Simulation summary

Ba2ZnH6 in Fm-3m, gap: own, wavelength: 589, thickness: 500 | r²SCAN with independent particles and LDA's gap | IPA optical dielectric constant 5.93
NaAlSiSe4 in I222 | r²SCAN+rVV10 | ΔH_f -0.93 eV/atom
CuPt-ordered GaSb0.5As0.5 | optB88-vdW (remark: doubtful) | electronic DOS in a window of about ±0.2 eV centered on the Fermi energy 0.037 states/eV per atom
SnSr2Se3 in Pnma, No. 62 | r²SCAN+rVV10 | calculated band-gap energy 0.79 eV
Ti2CS in P63/mmc | r2SCAN meta-GGA | calculated band-gap energy 0.00 eV; vs measured: band gap 0 eV (MAX phase, a metal, no gap)
ordered GaSe0.5S0.5, 2D form, two monolayers stacked with a 180° twist, selenium above sulfur | PBE+D3(BJ) | bilayer binding energy 0.192 J/m^2
Ni2O(SO4) in I41/amd | r²SCAN+U | magnetic moment per atom 0.00 Bohr magnetons per atom
HfC2 in P6/mmm, No. 191, in the HfB2 lattice | DFT (PBEsol) | electronic DOS in a window of about ±0.2 eV centered on the Fermi energy 0.291 states/eV per atom | Fermi-surface average of v_F 8.259 10⁵ m/s
NbAs in I41md, No. 109, P = 5 GPa | DFT (PBEsol) (remark: without LO-TO splitting) | ω_max(Γ) 287 cm^-1; vs measured: NbAs (non-centrosymmetric body-centred tetragonal (NbAs type), I41md) at ambient pressure: highest zone-centre phonon 268.2 cm⁻¹ (single crystal, 300 K, polarized micro-Raman)
MgBa2Sb2 in Ibam, No. 72 | r²SCAN+rVV10 | ρ 4.81 g/cm^3 | signed distance to the hull of all other phases (positive above) -36 meV atom⁻¹ | cohesion energy 3.54 eV/atom
dolomite MgCaC2O6 in R-3, No. 148, P = 3 GPa | DFT (PBEsol) | ΔV/V_0 -3.003 %
Ti3PbO8 in Cmmm, No. 65, Sc_Pb, 1 out of 4 | DFT (PBE) | calculated widest band gap in the vicinity of the Fermi level 0.917 eV | calculated E_gap (HOMO-LUMO) 0.000 eV
TiMnAl2 in P4/mmm | r2SCAN meta-GGA (remark: the magnetic order is undecided) | magnetic moment per atom 0.77 Bohr magnetons per atom
Cu2Ni2Ca3Si4 in Immm, No. 71 | r2SCAN meta-GGA | shear elastic modulus 46 GPa | Young's modulus of elasticity 117 GPa
rock-salt MgS in Fm-3m, No. 225 | PW91 | effective mass of electrons 0.33 m0
Rb4BiBr3 in I41/acd | r²SCAN+rVV10 | ρ 3.99 g/cm^3 | signed distance to the hull of all other phases (positive above) 28 meV atom⁻¹ | cohesion energy 2.87 eV/atom
MgHg2ZnS4 in I-42m | at 0 K, r²SCAN | maximum clamped Pockels coefficient r^S 9.77 pm/V | largest n³r at constant strain 153.8 pm/V | best-direction ratio of clamped n³r to the dielectric constant along the field 10.64 pm/V
Hf4GaSe4S4 in F-43m, No. 216 | DFT (PBE) | mean atomic volume 23.8 Å³ per atom
BiBr2F in Immm | vdW-DF-cx | magnetic moment per atom 0.00 Bohr magnetons per atom
Mo3MnK4O12 in P-1, No. 2 | r²SCAN+U | ΔH_f -2.17 eV/atom
mercury in a 400 nm film of Ga19In17N36 with a doping density of 1×10^17 cm^-3 | VASP (PBE+U) | trap energy measured from the top of the valence band 0.7167 eV
V2EuAs2 in I4/mmm, No. 139 | DFT (PBE) | ρ 7.09 g/cm^3 | signed distance to the hull of all other phases (positive above) 50 meV atom⁻¹ | cohesion energy 4.46 eV/atom | total density of states (TDOS) at E_F 0.87 per eV per atom
wurtzite AlN in P63mc, +2% biaxial strain in the (0001) plane | RPBE+D3(BJ) | calculated minimum vertical band gap 4.067 eV; vs measured: unstrained AlN (hexagonal, P63mc): band gap 5.9 eV (293 K)
GaCuHf2Sb2 in P-4m2, No. 115 | r²SCAN+rVV10 | ρ 9.91 g/cm^3 | signed distance to the hull of all other phases (positive above) 276 meV atom⁻¹ | cohesion energy 4.58 eV/atom | total density of states (TDOS) at E_F 0.58 per eV per atom